Simulation summary

## Bi3Hg4K [P4/mmm, tetragonal], -1.5% biaxial strain parallel to (001)
r²SCAN results
atomic volume: 32.4 Å³ per atom

## CuTi [Pmma, orthorhombic]
HSE06 results
remark: doubtful: it relaxed to a cell whose proportions differ from the given one's by over 8%
atomic volume: 14.5 Å³ per atom
experimental value: CuTi (P4/mmm): volume 14.08 Å³/atom (diffraction)

## Cu2PtPd2Mn2 [C2/m, monoclinic]
r²SCAN results
atomic volume: 13.9 Å³ per atom

## Fe6PtPdIr2 [P4mm]
r²SCAN results
remark: not the ground state; doubtful: it relaxed to a cell whose proportions differ from the given one's by over 8%
atomic volume: 13.4 Å³ per atom

## SnCuRhMn [F-43m, cubic]
r²SCAN results
atomic volume: 15.1 Å³ per atom

## ZnPd3 [Pm-3m, cubic]
WC results
atomic volume: 14.3 Å³ per atom

## GeSi7C2 [R3m, rhombohedral]
HSE06 results
atomic volume: 16.3 Å³ per atom

## In3Al3Ni2Co4 [I4/mmm, tetragonal]
GGA-PBEsol results
atomic volume: 13.2 Å³ per atom

## EuGa3B4O12 [C2, monoclinic]
r²SCAN results
atomic volume: 9.7 Å³ per atom

## Pb4H6Cl10Si4 [P-1, triclinic], at 1.5 gigapascals
r2SCAN+D3(BJ) results
atomic volume: 22.1 Å³ per atom

## NbKO3 [P4mm, tetragonal], -3% uniaxial strain parallel to [001]
rSCAN results
atomic volume: 12.7 Å³ per atom
experimental value: unstrained NbKO3 (P4mm): volume 12.98 Å³/atom (diffraction)

## Mn5FeRh6 [Immm]
r²SCAN results
atomic volume: 13.9 Å³ per atom

## ZrLa2SrO6 [R3, rhombohedral]
mBEEF results
atomic volume: 16.1 Å³ per atom

## Al3InAu4Ca2 [P-4m2, tetragonal]
r²SCAN results
atomic volume: 21.0 Å³ per atom

## SnPt6Sb [P4/mmm, tetragonal]
r²SCAN results
atomic volume: 16.5 Å³ per atom

## PbZrBaO5 [C2/c, monoclinic]
GGA-PBEsol results
atomic volume: 16.5 Å³ per atom

## Rb2SiTe3 [C2/m, monoclinic]
r2SCAN+rVV10 results
atomic volume: 40.2 Å³ per atom

## Al4GaAs4Sb [Imm2, orthorhombic]
MACE-MPA-0 (machine-learned potential) results
atomic volume: 24.5 Å³ per atom

## W10Ge10Si9 [I4/mmm, tetragonal]
r²SCAN results
atomic volume: 15.0 Å³ per atom

## AlNi12P3 [P4/mmm, tetragonal]
r²SCAN results
atomic volume: 10.5 Å³ per atom

## Cs2S [Fm-3m]
WC results
atomic volume: 42.3 Å³ per atom
experimental value: Cs2S (Pnma): volume 39.93 Å³/atom (diffraction)

## W2MoTaSe8 [Pmm2, orthorhombic]
r2SCAN+D3(BJ) results
atomic volume: 20.9 Å³ per atom

## S [C2/c]
r2SCAN+D4 results
atomic volume: 25.9 Å³ per atom
experimental value: S (Fddd): volume 25.32 Å³/atom (diffraction)

## Cd2ZnO3 [Cmc21, orthorhombic]
r²SCAN results
atomic volume: 14.6 Å³ per atom

## W5Al4 [I4/mmm, tetragonal]
HISS results
atomic volume: 15.3 Å³ per atom

## Mg3CdO4 [P-4m2, tetragonal]
HSE06 results
atomic volume: 12.9 Å³ per atom

## Y6CP2Te3 [C2/m]
r²SCAN results
atomic volume: 24.8 Å³ per atom

## Y2Se3 [Fddd, orthorhombic]
r²SCAN results
atomic volume: 29.1 Å³ per atom

## Mg2SeTe [I-42d, tetragonal], -0.75% biaxial strain parallel to (100)
PET-OMat-S (machine-learned potential) results
atomic volume: 30.4 Å³ per atom

## GaNi2La2 [Immm, orthorhombic]
r²SCAN results
atomic volume: 20.5 Å³ per atom

## Au2GaSe3 [Cc]
r²SCAN results
atomic volume: 24.9 Å³ per atom

## Zn2CdMgO4 [Amm2, orthorhombic]
PET-OMAD-S (machine-learned potential) results
atomic volume: 13.4 Å³ per atom